Calculated properties

orthorhombic ordered MgS0.5Se0.25Te0.25 (Amm2) | r2SCAN (remark: without LO-TO splitting) | ω_max(Γ) 335 1/cm
Ti4InSnC2 (P-6m2) | PET-MAD-S 1.6 (machine-learned potential) (remark: without LO-TO splitting) | ω_max(Γ) 592 1/cm
trigonal strontium osmium oxide Sr2OsO6 (P-3) | PBEsol (remark: without LO-TO splitting) | ω_max(Γ) 803 1/cm
trigonal NiSrSeO6 (P312), at 6 GPa | r2SCAN (remark: without LO-TO splitting) | ω_max(Γ) 750 1/cm
monoclinic calcium scandium hafnium arsenide Ca3Sc2HfAs6 (C2/m) | MACE-MPA-0 (machine-learned potential) (remark: without LO-TO splitting) | ω_max(Γ) 216 1/cm
Ga7P2As3Sb2 (R3m) | PET-MAD-S 1.6 (machine-learned potential) (remark: without LO-TO splitting) | ω_max(Γ) 355 1/cm
trigonal ordered Cd0.75Mg0.25S0.25Te0.75 (P3m1) | PBEsol (remark: without LO-TO splitting) | ω_max(Γ) 280 1/cm
orthorhombic strontium gallium oxide SrGa2O4 (Pnma) | PBEsol (remark: without LO-TO splitting) | ω_max(Γ) 612 1/cm
cubic lithium oxide Li2O (Fm-3m), +1.6% biaxial strain in the (110) plane | AM05 (remark: without LO-TO splitting) | ω_max(Γ) 521 1/cm; vs measured: unstrained Li2O (antifluorite, Fm-3m): highest zone-centre phonon = 520 cm⁻¹ (powder, Raman spectroscopy)
antifluorite PbMg2 | r2SCAN (remark: without LO-TO splitting) | ω_max(Γ) 217 1/cm
monoclinic Sr3P3N7 (P2/c) | r2SCAN (remark: without LO-TO splitting) | ω_max(Γ) 1105 1/cm
orthorhombic indium titanium oxide In2TiO5 (Cmcm) | r2SCAN (remark: without LO-TO splitting) | ω_max(Γ) 790 1/cm
Mo5Mn3 (P4/mmm) | PET-OMat-S (machine-learned potential) (remark: without LO-TO splitting) | ω_max(Γ) 229 1/cm
tetragonal SnNI (P4/nmm) | rVV10 (remark: without LO-TO splitting) | ω_max(Γ) 559 1/cm
cubic intermetallic TiCu2Ir (Fm-3m) | PBEsol (remark: without LO-TO splitting) | ω_max(Γ) 231 1/cm
monoclinic C3H5AuClN (P2_1/m), at 2 GPa | rVV10 (remark: without LO-TO splitting) | ω_max(Γ) 3068 1/cm
orthorhombic MoO2Cl2·H2O (Pmn2_1) | r2SCAN+rVV10 (remark: without LO-TO splitting) | ω_max(Γ) 3715 1/cm
rhombohedral gold tin antimonide Au2SnSb (R-3m) | HSE06 (remark: without LO-TO splitting) | ω_max(Γ) 116 1/cm
tetragonal barium cobalt potassium nitride Ba2CoKN (P4/mmm) | PET-OMat-S (machine-learned potential) (remark: without LO-TO splitting) | ω_max(Γ) 592 1/cm
monoclinic InAlHgS2Te2 (C2) | PBEsol (remark: without LO-TO splitting) | ω_max(Γ) 434 1/cm
half-Heusler TiNiPb (F-43m) | PET-OMat-S+D3(BJ) (machine-learned potential) (remark: without LO-TO splitting) | ω_max(Γ) 239 1/cm
hexagonal titanium tin nitride Ti3SnN2 (P6_3/mmc) | PBEsol (remark: without LO-TO splitting) | ω_max(Γ) 537 1/cm
orthorhombic zirconium selenide ZrSe3 (Cmcm) | r2SCAN+rVV10 (remark: without LO-TO splitting) | ω_max(Γ) 302 1/cm; vs measured: ZrSe3 (phase not stated): highest zone-centre phonon = 302 cm⁻¹ (Ag diatomic Se-Se stretch, Raman)
hexagonal zinc telluride ZnTe (P6_422), +2.4% biaxial strain in the (11-20) plane | bond-order (force field) (remark: doubtful: it relaxed to a cell whose proportions differ from the given one's by over 8%; without LO-TO splitting) | ω_max(Γ) 243 1/cm; vs measured: unstrained ZnTe (zinc blende, F-43m): highest zone-centre phonon = 177 cm⁻¹ (single crystal, 300 K, off-resonance Raman)
hexagonal intermetallic Zr3Ti3Sn2Ga (P-62m) | PET-OMat-S (machine-learned potential) (remark: without LO-TO splitting) | ω_max(Γ) 288 1/cm
tetragonal intermetallic La2PtAu (P4/mmm) | HSE06 (remark: without LO-TO splitting) | ω_max(Γ) 133 1/cm
antiperovskite InTi3N, +2% biaxial strain in the (001) plane | LDA (remark: without LO-TO splitting) | ω_max(Γ) 668 1/cm
orthorhombic bismuth iron iridium oxide Bi2FeIrO8 (Cmmm) | r2SCAN+U (remark: has imaginary modes; without LO-TO splitting) | ω_max(Γ) 609 1/cm
orthorhombic ordered Sn0.1Ge0.3Si0.6 (Imm2) | MACE-MPA-0 (machine-learned potential) (remark: without LO-TO splitting) | ω_max(Γ) 398 1/cm
tetragonal ordered CoGa0.2Al0.8 (P4/mmm) | HSE06 (remark: without LO-TO splitting) | ω_max(Γ) 450 1/cm
tetragonal intermetallic SrMgSn3 (I-4m2) | SevenNet-0 (machine-learned potential) (remark: without LO-TO splitting) | ω_max(Γ) 173 1/cm
rhombohedral intermetallic Mo3Nb3Pt2 (R32) | SevenNet-0 (machine-learned potential) (remark: without LO-TO splitting) | ω_max(Γ) 226 1/cm